{"formula": "KGeIO6", "sg": "#149", "xc": "HSE06", "computed E_g^dir [eV]": 4.75}
{"formula": "YFeNi4", "sg": "Cmmm", "case": "double counting: fixed, kelvin: 600", "xc": "PBEsol+DMFT at 600 K with a fixed double counting, paramagnetic", "computed paramagnetic-phase band gap from dynamical mean-field theory [eV]": 0.0, "largest long-lived local moment along one axis in paramagnetic DMFT [μ_B]": 2.1, "largest equal-time local moment along one axis in DMFT [μ_B]": 2.49}
{"formula": "Cd7MgO8", "sg": "#156", "xc": "r2SCAN", "volumetric mass density [g/cm^3]": 6.23, "energy above the convex hull of competing phases [meV/atom]": 89, "crystal binding energy relative to isolated atoms [eV per atom]": 3.38}
{"formula": "PtBaC3", "sg": "#166", "xc": "r2SCAN", "volume [Å³ per atom]": 16}
{"formula": "Cd3Br4Cl2", "sg": "#2", "case": "2D slab, 2-layer", "xc": "r2SCAN+D3(BJ)", "cleaving energy [J/m^2]": 0.2}
{"formula": "SnZr2N", "sg": "#194", "xc": "r2SCAN+rVV10", "net magnetization [Bohr magnetons per atom]": 0.0}
{"formula": "SnSSe", "sg": "#156", "case": "2D slab, 4-layer", "xc": "LDA", "computed bandgap energy [eV]": 0.5, "measured": "SnSSe (alloy, P-3m1): band gap = 1.59 eV (nanostructure, diffuse reflectance)"}
{"formula": "Rh2SnSbP2", "sg": "P21", "xc": "r2SCAN", "volumetric mass density [g/cm^3]": 7.55, "energy above the convex hull of competing phases [meV/atom]": 46, "crystal binding energy relative to isolated atoms [eV per atom]": 4.45, "density of states at the Fermi level [per eV per atom]": 0.44}
{"formula": "OsNb3", "sg": "#223", "case": "with the lattice vectors of Mo3Os", "xc": "PBEsol", "EPC constant λ": 0.405, "electron mean free path λ (300 K) [nm]": 6.392}
{"formula": "AlInP2", "sg": "#115", "case": "under biaxial strain of +0.8% in the (100) plane", "xc": "B3PW91", "computed direct band gap [eV]": 2.827, "measured": "In0.5Al0.5P (zincblende random alloy, F-43m): smallest direct gap = 2.6 eV (film, low-temperature optical absorption)"}
{"formula": "ZrScCaN3", "sg": "#156", "xc": "HSE06", "computed bandgap energy [eV]": 1.5}
{"formula": "Ga6Cu2Co", "sg": "#139", "xc": "r2SCAN", "volumetric mass density [g/cm^3]": 7.24, "energy above the convex hull of competing phases [meV/atom]": 38, "crystal binding energy relative to isolated atoms [eV per atom]": 3.39, "density of states at the Fermi level [per eV per atom]": 0.38}
{"formula": "InBNP", "sg": "#160", "xc": "SCAN", "volume [Å³ per atom]": 14}
{"formula": "V2O5", "sg": "#85", "xc": "r2SCAN, of the electrons alone, at long wavelengths", "real part of the refractive index": 2.318, "double refraction": 0.511, "measured": "V2O5 (Pmmn): refractive index = 2.42"}
{"formula": "Ti6SbTe", "sg": "#200", "xc": "PET-OMAD, Reuss's bound at 300 K (on a structure that the potential relaxed and DFT didn't)", "Reuss bulk modulus at 300 K from a machine-learning interatomic potential [GPa]": 109}
{"formula": "PbPt5Si", "sg": "#123", "xc": "r2SCAN with the coupling to phonons", "Sommerfeld constant γ from r2SCAN [mJ/(mol K²)]": 3.13}